DFT results

With r²SCAN+rVV10, we obtain for Fd3̄m ZnAl₂O₄ (100)/P4₂/nmc HfO₂ (001) a shortest distance across of 1.82 Å.
With r2SCAN meta-GGA, we obtain for Ca₂Mg₁₅In₂ in R3̄m a plasma frequency of 3.52 eV, a rms Fermi velocity of 5.75 ×10⁵ m/s, a resistivity times mean free path of 24.8 ×10⁻¹⁶ Ω m², a lowest plasma frequency of 3.32 eV, a highest plasma frequency of 3.87 eV and a resistivity times mean free path along best axis of 20.6 ×10⁻¹⁶ Ω m².
Calculations on CrH₂Cl₆ in C2/c with r²SCAN+U+rVV10 yield a field gradient Vzz (Cr) of -5.26 ×10²¹ V/m², a field gradient's asymmetry (Cr) of 0.34, a quadrupole coupling size (Cr) of 19.1 MHz, a highest NQR line (Cr) of 9.73 MHz, a field gradient Vzz (H) of 2.22 ×10²¹ V/m² and a field gradient's asymmetry (H) of 0.02.
Calculations on Ge₃₅Sb₁₄Se₅₁ glass with r²SCAN+rVV10 (remark: a learned potential made the glass) yield a density of 4.87 g/cm³.
With r2SCAN meta-GGA, we obtain for Zr5ZnBi3 in P63/mcm a plasma frequency of 2.40 eV, a rms Fermi velocity of 3.34 ×10⁵ m/s, a resistivity times mean free path of 30.5 ×10⁻¹⁶ Ω m², a lowest plasma frequency of 2.33 eV, a highest plasma frequency of 2.54 eV and a resistivity times mean free path along best axis of 28.9 ×10⁻¹⁶ Ω m².
With phonons alone in PBEsol, at 300 K, we obtain for KZr5N6 in P-3m1 a mean free path of electrons at 300 K of 3.6 nm.
With Boltzmann equation in r²SCAN+rVV10, we obtain for SnS in P213 (temperature: 300) a mean lattice thermal conductivity at 300 K by the Boltzmann equation in r2SCAN of 0.99 W/(m K), a lattice thermal conductivity in its worst direction at 300 K by the Boltzmann equation in r2SCAN of 0.99 W/(m K), a ratio of the best direction's lattice thermal conductivity to the worst's at 300 K by the Boltzmann equation in r2SCAN of 1.00, a mean width of the phonons, as a share of their frequency, at 300 K by the Boltzmann equation in r2SCAN of 2.53 % and a share of the lattice thermal conductivity that is tunnelling between modes at 300 K by the Boltzmann equation in r2SCAN of 16.50 %. In the lab, SnS (Pnma) shows a thermal conductivity of 1.23 W/(m K) (polycrystal, 295 K, less the electrons' part, laser flash).
With LDA+U, we obtain for NaFeO₆Cl in P312 a volume of 10 Å³ per atom.
With HSE06 hybrid DFT, we obtain for ordered Al₁.₅Ga₀.₅GeO₅ in Pnn2 a calculated band gap of 5.4 eV.
Calculations on NiB₂ in P6/mmm with r2SCAN meta-GGA yield a magnetisation of 0.58 T and a lead of parallel spins over the best other order of 39 meV per magnetic atom.
Calculations on Y₁₂Ni₅In in Immm with r2SCAN meta-GGA yield an interband ε2 (3 eV) of 12 and an interband ε2 (5 eV) of 5.8.
With r2SCAN meta-GGA, we obtain for CuGe12Si16P3 in P1 an electrons per atom (filled shells, Si 3p) of 2.7, a band centre from the valence band top (filled shells, Si 3p) of -4.23 eV, an electrons per atom (filled shells, P 3p) of 3.5 and a band centre from the valence band top (filled shells, P 3p) of -4.88 eV.
With r2SCAN meta-GGA, we obtain for Y₃Sc₃Zn₂N₂ in R3̄m a density of states within about 0.4 eV of the Fermi level of 0.665 states/eV per atom.
With HSE06 hybrid DFT, we obtain for Cs₂AmO₄ in I4/mmm a calculated least direct gap of 1.84 eV.
With r2SCAN meta-GGA, we obtain for the V_C× defect in Y₃C₄ in P4/mnc (C-rich environment, lattice site 8h, frac. coords 0.11 0.7 0) a formation energy of 0.9 eV.
With SevenNet-l3i5 (machine-learned potential), we obtain for Ti₃VCN₃ in Pmm2 (remark: without LO-TO splitting) a highest zone-center phonon frequency of 621 cm⁻¹.
With r²SCAN+rVV10, we obtain for P4/mmm MnAl (001)/P4/nmm AcOBr (001) a shortest distance across of 2.85 Å.
Calculations on AgGa(SO₄)₂ in C2/m with r²SCANh yield a calculated band gap of 4.6 eV.
With r²SCAN+rVV10, we obtain for AgPbBiBr₆ in P3̄1c a field gradient Vzz (Ag) of -0.25 ×10²¹ V/m², a field gradient's asymmetry (Ag) of 0.00, a field gradient Vzz (Pb) of 2.31 ×10²¹ V/m², a field gradient's asymmetry (Pb) of 0.00, a field gradient Vzz (Bi) of 1.79 ×10²¹ V/m² and a field gradient's asymmetry (Bi) of 0.00.
With r²SCAN with HSE06 band edges, we obtain for the N_S defect in chalcopyrite CuGaS₂ (at the allowed chemical potentials that minimize its formation energy) (remark: further charges may be stable) a formation energy with Fermi level at valence band top (charge 0) of 2.15 eV and a formation energy with Fermi level at valence band top (charge -1) of 2.65 eV.
Calculations on Rb₅CuO₂Te in P4/mmm (300 K) with r²SCAN+rVV10 yield a median free path (heat carriers) of 16 nm, a median speed (heat carriers) of 1.4 km/s and a median lifetime (heat carriers) of 9.5 ps.
With MACE-MPA-0 (machine-learned potential), we obtain for Cu₂HgGeS₄ in P1 a transverse speed of sound in a polycrystal of 1.669 km/s and an elastic Debye temperature of 203.0 K.
With r²SCAN+U, we obtain for Co₂(AsO₄)Cl in P2₁/m (600 K) a lattice thermal conductivity of 2.1 W/(m K), an isotopically pure lattice thermal conductivity of 2.1 W/(m K), a lattice thermal conductivity in 100 nm grains of 1.7 W/(m K), a lattice thermal diffusivity of 0.76 mm²/s, an isochoric heat capacity of 2.72 MJ/(m³ K) and a heat capacity weighted anharmonic linewidth percent of frequency of 6.0.
Calculations on Pd₂HfGa in P6₃/mmc with r2SCAN meta-GGA yield a states at the Fermi level per eV per atom of its element (Pd 4d) of 0.16, a states at the Fermi level per eV per atom of its element (Hf 5d) of 0.89, a states at the Fermi level per eV per atom of its element (Ga 4s) of 0.027 and a states at the Fermi level per eV per atom of its element (Ga 4p) of 0.63.
With r²SCAN+rVV10, we obtain for (NO₂)B₂F₇ in C2 a volume of 12 Å³ per atom.
Calculations on Sc₂ZnC in P6₃/mmc with r2SCAN meta-GGA yield a colour CIELAB (L*) of 72, a colour CIELAB (a*) of -3, a colour CIELAB (b*) of -2 and a colour CIELAB (C*) of 4.
With r²SCAN+rVV10 with HSE06 band edges, we obtain for the V_Ca defect in CaLaAgTe₃ in P2₁/m a transition level above valence band (-1/-2) of 0.35 eV and a transition level below conduction band (-1/-2) of 0.90 eV.
Calculations on RhAsS in Pmn2₁ with RPA@r²SCAN yield a formation energy of -0.7 eV per atom.
Calculations on CsUTe₆ in Pnma with r²SCAN+rVV10 yield a nearest neighbours (Te–Te) of 2.81 Å, a nearest neighbours (U–Te) of 3.04 Å and a nearest neighbours (Cs–Te) of 3.80 Å.
Calculations on TaMnNiPt in Pmmm with r²SCAN + SOC yield a spin magnetisation of 0.41 T.
Calculations on HfTaTi₂O₈ in C2/m with DFT (PBEsol) yield a density of states within about 0.4 eV of the Fermi level of 0.453 states/eV per atom, a spin polarisation near the Fermi level of 42.20 % and a largest spin moment on one atom of 0.356 μB.
With WC, we obtain for LaRu₂Sb₂ in I4/mmm a density of states within about 0.2 eV of the Fermi level of 0.523 states/eV per atom.